ScRhF<sub>6</sub> (scandium rhodium fluoride) in R-3, n-type conduction
functional: r2SCAN + spin-orbit coupling
highest power factor over relaxation time (300 K): 36 ×10¹⁰ W/(m K² s)
highest power factor over relaxation time (600 K): 55 ×10¹⁰ W/(m K² s)
highest power factor over relaxation time (900 K): 60 ×10¹⁰ W/(m K² s)

Cs2RuO4 in Pnma
functional: DFT-r2SCAN
elastic constant (C44): 6.5 GPa
elastic constant (C55): 11.8 GPa
elastic constant (C66): 10.4 GPa

Ti<sub>3</sub>Ge (titanium germanide) in I-4, (1 1 0) facet
functional: DFT-r2SCAN
surface energy: 1.8 J/m²

lead metagermanate in R-3
functional: r2SCAN+rVV10
bulk modulus: 48 GPa
experiment: PbGeO3 (Pm-3m): bulk modulus 196 GPa (powder, Birch-Murnaghan fit to diamond-anvil-cell P-V data)

Sc-Cu-Ag-Al compound Sc<sub>4</sub>CuAg<sub>2</sub>Al in R-3m
functional: DFT-r2SCAN
shear modulus: 36.4 GPa
Young's modulus: 96.1 GPa
Poisson ratio: 0.32
density: 5.27 g/cm³
hydrostatic bulk modulus: 88.7 GPa
universal anisotropy index: 1.3

Mg-Zr-Co compound MgZrCo in Cmcm, under 9 GPa pressure
functional: DFT-r2SCAN
density of states within about 0.2 eV of the Fermi level: 0.641 states/eV per atom

BeCd<sub>4</sub>S<sub>5</sub> (beryllium cadmium sulfide) in I-4
functional: DFT-r2SCAN
remark: without LO-TO splitting
top optical phonon: 479 cm⁻¹

Ag2 Be1 S4 Si1 in I-4, CB electrons
functional: HSE06 + spin-orbit coupling
highest power factor over relaxation time (300 K): 3.2 ×10¹⁰ W/(m K² s)
highest power factor over relaxation time (600 K): 16 ×10¹⁰ W/(m K² s)
highest power factor over relaxation time (900 K): 38 ×10¹⁰ W/(m K² s)

Sr<sub>3</sub>Ge<sub>2</sub>O<sub>7</sub> in I4/mmm
functional: DFT-r2SCAN
elastic constant (C11): 265 GPa
elastic constant (C12): 88.3 GPa
elastic constant (C13): 97.9 GPa
elastic constant (C33): 273 GPa
elastic constant (C44): 91.4 GPa
elastic constant (C66): 128 GPa

C2/m ZnV2O6(10-1) on P63/mmc Mg3BN3(10-12)
functional: r2SCAN+rVV10
shortest distance across: 2.01 Å

SbAlF<sub>6</sub> in R-3, keeping the IrAlF<sub>6</sub> lattice
functional: HISS
lowest optical phonon at the zone centre (negative if imaginary): 111.2 cm⁻¹

cubic Hf3N4 in I-43d, (100) surface, ending in half a plane of Hf over 2 N
functional: DFT-r2SCAN
tensile surface stress averaged over directions: 3.2 N/m